Calculated properties

crystal, space group, case, experiment, functional, remark, result
AuHfMoZr, P4/nmm, -, -, r²SCAN, -, calculated band gap 0.00 eV
InAl2NAs2, P3m1, -, -, PBEsol, -, bulk modulus 83 GPa
IrSn₄, P3₁21, -, -, r²SCAN, -, bulk modulus 90 GPa
MnC2O6, R-3, "sheet, 4 layers", -, HISS, -, largest spin moment on one atom 2.842 μB
NiRh4Zn, C2/m, -, -, r²SCAN, -, field gradient Vzz (Ni) -0.95 ×10²¹ V/m²; field gradient's asymmetry (Ni) 0.42; quadrupole coupling size (Ni) 3.73 MHz; highest NQR line (Ni) 1.92 MHz; field gradient Vzz (Zn) -1.42 ×10²¹ V/m²; field gradient's asymmetry (Zn) 0.89
Co₂Ir₅Ni₂, C2/m, 193Ir Mössbauer effect, -, r²SCAN, -, mean isomer shift against Ir metal 0.57 mm/s
Ba₂Sb₂Zn, Ibam, "Al-for-Zn substitution, at the defect's most favorable μ limit", -, r²SCAN+rVV10 with HSE06 band edges, -, formation energy with Fermi level at valence band top (charge +1) -0.26 eV; formation energy with Fermi level at valence band top (charge 0) 0.51 eV
Ge₂La₆S₁₄Zn, P3, -, -, HSE06, -, electronic permittivity 6.17; refractive index 2.48; birefringence 0.009; reflectance below the gap 0.181; electronic polarisability 82.2 Å³ per formula unit
Sc3Ru2PdIn3, P-62m, -, -, r²SCAN, -, permittivity at 633 nm (ε1) 1.7; permittivity at 633 nm (ε2) 17
IrCuZn, C2/m, -, -, r²SCAN, -, states at the Fermi level 0.38 per eV per atom
Ca₃O₁₂Si₃Y₂, Ia3̄d, -, -, r²SCAN, -, density 3.86 g/cm³; energy above competing phases 19 meV/atom; cohesive energy 6.56 eV/atom
V5Cr4Mn, P4/mmm, -, -, r²SCAN, -, elastic constant (C11) 261 GPa; elastic constant (C12) 48.6 GPa; elastic constant (C13) 58.5 GPa; elastic constant (C33) 269 GPa; elastic constant (C44) 45.2 GPa; elastic constant (C66) 51.1 GPa
Ni₁₂WZn₃, P4/mmm, -, -, r²SCAN, -, elastic constant (C11) 285 GPa; elastic constant (C12) 173 GPa; elastic constant (C13) 174 GPa; elastic constant (C33) 270 GPa; elastic constant (C44) 138 GPa; elastic constant (C66) 134 GPa
FeNa₃S₃, P2₁/c, at a temperature of 300 K, -, r²SCAN, -, cubic forces at classical thermal displacements percent of harmonic 23; four phonon percent of heat carrying phonons scattering 19; tunnelling percent of conductivity 34
HfK₂PbTe₄, P2/m, at p = 1 GPa, -, r²SCAN+rVV10, -, volume 33.5 Å³/atom
X2-O₅SiY₂, C2/c, "N-for-O substitution, 8f (0.09, 0.5, 0.14), growth conditions giving the lowest defect formation energy", -, r²SCAN with HSE06 band edges, -, formation energy with Fermi level at valence band top (charge +3) -1.76 eV; formation energy with Fermi level at valence band top (charge +2) -1.13 eV; formation energy with Fermi level at valence band top (charge 0) 2.23 eV; formation energy with Fermi level at valence band top (charge -1) 4.85 eV
AlCeRh, Pnma, -, -, r²SCAN, -, states at the Fermi level per eV per atom of its element (Ce 5d) 0.61; states at the Fermi level per eV per atom of its element (Ce 4f) 1.85; states at the Fermi level per eV per atom of its element (Rh 4d) 0.28; states at the Fermi level per eV per atom of its element (Al 3p) 0.41
As₄In₇PSb₂, P1, "neutral Sb vacancy defect (site 2 of 2), 28 atoms/cell", -, r²SCAN, -, mean outward shift of the defect site's first shell of neighbours -0.297 Å; largest shift of a host atom 0.710 Å
F₂Mn₂OSe₂Sr₂, I4/mmm, at a temperature of 300 K, -, r²SCAN, -, median speed (heat carriers along the worst direction) 1.7 km/s; median lifetime (heat carriers along the worst direction) 3.7 ps
cubic SmRh(110)/cubic GeTe(110), -, -, -, r²SCAN+rVV10, this method failed a lab check: work of separation, work of separation 1.97 J/m²
CaO₅V₃, Cmcm, -, -, r²SCAN+rVV10, -, shear modulus 89 GPa; Young's modulus 229 GPa
O₆RbScSe₂, P6₃mc, -, "optical gap 4.9 eV (298 K, UV-vis diffuse reflectance)", r²SCAN0, -, calculated band gap 7.08 eV
CaRhGe3, I4mm, -, -, r²SCAN, -, volume 19.3 Å³/atom
AlBa₂S₅Y, Cmc2₁, -, -, r²SCAN+rVV10 and r²SCAN, -, strongest infrared line 322 cm-1; strongest infrared line's intensity 488 km/mol; total infrared intensity 3793 km/mol; highest polar longitudinal frequency 507 cm-1
Pb₅S₄Te, R3̄m, ε_biax = +2% in the (112̄0) plane, -, PBEsol, -, volume 27.8 Å³/atom
CaFe₂O₁₂Si₄, C2, -, -, r²SCAN+U, -, elastic constant (C46) 2.7 GPa
Al₃Fe, P4₂/mnm, "C-for-Al substitution, 4c lattice site at (0, 0.5, 0) in reduced coordinates", -, r²SCAN with HSE06 band edges, -, transition level above valence band (+1/0) 0.65 eV; transition level below conduction band (+1/0) 0.01 eV
CrPdV₂, P4/mmm, -, -, r²SCAN, -, mean Bader basin volume (V) 11.2 Å³; mean Bader basin volume (Cr) 13.7 Å³; mean Bader basin volume (Pd) 18.8 Å³
CdCs₂Se₈Sn₃, P2₁2₁2₁, after r2SCAN+rVV10 structural relaxation, band gap 2.16 eV (orthorhombic), PBE0, -, calculated least direct gap 2.67 eV
N₂Sr₂Zn, I4/mmm, at a temperature of 300 K, -, r²SCAN, -, cubic forces at classical thermal displacements percent of harmonic 19; four phonon percent of heat carrying phonons scattering 7; tunnelling percent of conductivity 3
HLaO, P4/nmm, p-type carriers, -, HSE06 with spin–orbit coupling, -, Seebeck coefficient at 300 K (doping 1e+18 per cm³) 475 μV/K; Seebeck coefficient at 300 K (doping 1e+19 per cm³) 280 μV/K; Seebeck coefficient at 300 K (doping 1e+20 per cm³) 112 μV/K
V₅Zn₂, I4/mmm, -, -, r²SCAN, "metallic, and in good metals electrons carry most of the heat", bulk over shear modulus 2.20; longitudinal sound speed 5.66 km/s; transverse sound speed 3.01 km/s; mean sound speed 3.36 km/s; Debye temperature 416 K; minimum lattice thermal conductivity 1.1 W/(m K)